Computed values

formula, symmetry, case, experiment, method, result
Cu3VSe3Te, R3m, -, -, HSE06 hybrid DFT, lowest ω_opt(Γ) (< 0 if imaginary) 65.56 cm-1
stannite Cu2CoSnS4, -, -, "hole mass = 0.47 m_e (polycrystal, 1.7e+18 carriers per cm³, 298 K, density-of-states mass from Seebeck and Hall data)", r2SCAN meta-GGA, effective mass of holes in the a–b plane 1.1 m_e; hole mass parallel to the c-axis 1.0 m_e
CaMg2Au4, I4/mmm, -, -, r2SCAN meta-GGA, colour parameter L* 86; a* value -6; b* value 0.00; chroma C* 6
YPb2SbO6, C2/m, +1.5% shear strain between [001] and [010], -, r2SCAN+SOC, strain energy per atom 0.660 meV per atom; shear stress 0.983 GPa
Ca2ZrO4, Pbam, n-type carriers, -, HSE06+SOC, thermopower S with 1e+18 carriers/cm³ at room temperature -506 μV/K; thermopower S with 1e+19 carriers/cm³ at room temperature -310 μV/K; thermopower S with 1e+20 carriers/cm³ at room temperature -138 μV/K; thermopower S with 1e+21 carriers/cm³ at room temperature -49 μV/K
C2S7Cl6, P-1, -, -, r2SCAN+rVV10, m*_DOS (electrons) 4.3 m_e; CB effective density of states at room temperature 2.2e+20 cm⁻³; energy separation between the two lowest conduction bands 0.13 eV; hole effective mass 5.7 m_e; DOS effective mass m*_DOS (holes) 6.2 m_e; effective density of states at the valence band edge at room temperature 3.9e+20 cm⁻³
Y2Ni2Te, P-6m2, (0001)-plane biaxial strain: +1%, -, SevenNet-0 (machine-learned potential), lowest ω_opt(Γ) (< 0 if imaginary) 84.60 cm-1
SrLuFe2O5, P4/mmm, -, -, r2SCAN meta-GGA, cell volume per atom 12.0 Å^3/atom